DFT results

Task: estimate the r2SCAN meta-GGA result for AlPO4 (space group P21, No. 4).
Answer: effective mass of holes in the b direction 1.6 m0 and a-axis hole effective mass 3.8 m0

Task: estimate the r2SCAN+rVV10 result for a MoSi2N4/BiITe heterobilayer.
Answer: binding energy between the layers 14.6 meV/Å^2, van der Waals gap 3.54 Å and interface dipole barrier -0.125 eV

Q: What does r2SCAN meta-GGA give for La3Mg2Al7 (space group R-3m)?
A: The hyperbolic window width is 0.00 eV and the avg. Im ε_inter for λ from 800 to 2500 nm is 54.

Q: What does r2SCAN meta-GGA give for Ce2YbPdPt2Sn3 (space group Amm2, No. 38)?
A: The calculated energy band gap is 0.00 eV.

Task: estimate the r2SCAN meta-GGA result for AgZn2AlS4 (space group I-42m, No. 121).
Answer: u_rms of S along c at 298 K 0.099 Å and root-mean-square displacement of sulfur perpendicular to the c axis at 298 K 0.096 Å

Task: estimate the r2SCAN meta-GGA result for SrIrSiO6 (space group P312, No. 149).
Answer: ΔEf -2.06 eV/atom

Task: estimate the r2SCAN meta-GGA result for TaVSi (space group P-62m).
Answer: NN V–Si separation 2.41 Å and NN Ta–Si separation 2.65 Å

Task: estimate the r2SCAN meta-GGA result for Fe2Pd8Sn (space group C2/m, No. 12).
Answer: net spin moment 0.75 μB per atom

Q: What does r2SCAN meta-GGA give for CaMgAg2 (space group P4/mmm, No. 123)?
A: The volume is 21.5 A^3/atom.

Task: estimate the PBEsol+DMFT result for a (0 0 1)-oriented A15 Fe surface (5.0-Å-thick slab).
Answer: maximum long-time d-shell magnetic moment in the paramagnetic phase 2.835 μB and max. d-shell μ_inst 2.938 μB

Task: estimate the MACE-MPA-0+D3(BJ) (machine-learned potential) result for a two-dimensional structure of Zr2Sn3S7Se3 (space group Cm, No. 8) (number of layers: 1).
Answer: cleavage energy 0.40 J/m²

Q: What does r2SCAN+rVV10 give for Zn2GeO4 (space group R-3)?
A: The volume is 13.2 A^3/atom.
Experiment gives Zn2GeO4 (R-3) a volume of 13.41 Å³/atom (diffraction).

Task: estimate the HSE06+D3 result for HgZnAsI (space group Pmma, No. 51).
Answer: ΔEf -0.28 eV/atom

Q: What does DFT (PBEsol) give for ZrGe5P8 (space group I-4)?
A: The density of states N(E) averaged over approximately EF ± 0.4 eV is 0.286 states/eV per atom.

Task: estimate the MS-B86bl result for Co4Al3Si (space group R3, No. 146).
Answer: density of states N(E) averaged over approximately EF ± 0.2 eV 0.746 states/eV per atom

Task: estimate the r2SCAN+rVV10 result for W5Si3(110) on an AgInSe2(110) substrate (remark: this method failed a lab check: work of separation).
Answer: ideal work of separation 2.12 J/m²

Task: estimate the r2SCAN meta-GGA result for Ni3B (space group Pnma, No. 62).
Answer: Tc with μ* = 0.10 0.00 K and Tc with μ* = 0.16 0.00 K

Task: estimate the r2SCAN+rVV10 with HSE06 band edges result for hexagonal C(0001)/BaB2O4(11-20) (remark: this method failed a lab check: a barrier's change between two metals on one substrate).
Answer: electron injection barrier 4.34 eV and hole injection barrier 2.38 eV

Task: estimate the HSE06 + SOC result for conduction electrons in Cu2ZnGeTe2S2 (space group C2, No. 5).
Answer: thermoelectric power (TEP) at 600 K with doping of 1e+18 per cubic centimetre -497 μV K⁻¹, thermoelectric power (TEP) at 600 K with doping of 1e+19 per cubic centimetre -304 μV K⁻¹, thermoelectric power (TEP) at 600 K with doping of 1e+20 per cubic centimetre -136 μV K⁻¹ and thermoelectric power (TEP) at 600 K with doping of 1e+21 per cubic centimetre -47 μV K⁻¹

Task: estimate the r2SCAN+U shifted to the HSE06 gap result for schafarzikite (FeSb2O4).
Answer: no(589 nm) 2.25 and refractive index at 589 nm for light polarized along c 2.28

Q: What does r2SCAN meta-GGA give for Nb2Pd3 (space group I4/mmm, No. 139)?
A: The ρλ along the worst axis is 15.3 ×10⁻¹⁶ Ω m².

Q: What does HSE06 + SOC give for conduction electrons in stannite Ag2CdGeSe4?
A: The thermoelectric power (TEP) at 600 K with doping of 1e+18 per cubic centimetre is -302 μV K⁻¹, the thermoelectric power (TEP) at 600 K with doping of 1e+19 per cubic centimetre is -132 μV K⁻¹ and the thermoelectric power (TEP) at 600 K with doping of 1e+20 per cubic centimetre is -44 μV K⁻¹.

Q: What does r2SCAN meta-GGA give for CsInHfF6 (space group P312)?
A: The bandgap (r2SCAN, SOC not included) is 4.17 eV.

Q: What does DFT-LDA give for MnV2B4 (space group Immm, No. 71) (in the unit cell of MnFe2B4)?
A: The net spin moment is 0.15 μB per atom.

Task: estimate the r2SCAN meta-GGA result for Cs2BaCeF8 (space group I-4m2).
Answer: calculated smallest direct gap 2.93 eV

Q: What does r2SCAN with HSE06 band edges give for a Sr-site vacancy in Sr3MgPtO6 (space group R-3c, No. 167) (remark: further charges may be stable)?
A: The number of unpaired electrons in the -1 charge state is 1 and the number of unpaired electrons in the -2 charge state is 0.00.

Q: What does r2SCAN+rVV10 give for La6In2NF (space group Fm-3m)?
A: The imaginary dielectric function ε2 (interband only) at 3 eV is 6.2 and the imaginary dielectric function ε2 (interband only) at 5 eV is 6.6.

Task: estimate the HSE06 hybrid DFT result for KLaS2 (space group R-3m) (+1.5% uniaxial strain along [1-100]).
Answer: calculated Eg^dir 3.821 eV, strain energy 1.480 meV atom⁻¹ and uniaxial stress (tension positive) 1.081 GPa

Task: estimate the GW (G0W0@r2SCAN) result for KZnAuSe2 (space group Cmme, No. 67).
Answer: calculated energy band gap 2.38 eV

Task: estimate the PBEsol+D3(BJ) result for Cd2ZnSeTe2 (space group Cmc21, No. 36).
Answer: harmonic average of the effective mass of holes over crystal directions 0.225 m0

Task: estimate the r2SCAN meta-GGA result for SrSi7N10 (space group Pc) (remark: signs depend on the cell's orientation).
Answer: piezoelectric constant e31 0.68 C/m2, piezoelectric constant e32 0.53 C/m2, piezoelectric constant e33 0.73 C/m2 and piezoelectric constant e35 0.39 C/m2

Q: What does r2SCAN + SOC give for hole transport in LaOS (space group Cmce, No. 64)?
A: The thermoelectric power (TEP) at 900 K with doping of 1e+18 per cubic centimetre is 656 μV K⁻¹, the thermoelectric power (TEP) at 900 K with doping of 1e+19 per cubic centimetre is 458 μV K⁻¹, the thermoelectric power (TEP) at 900 K with doping of 1e+20 per cubic centimetre is 260 μV K⁻¹ and the thermoelectric power (TEP) at 900 K with doping of 1e+21 per cubic centimetre is 75 μV K⁻¹.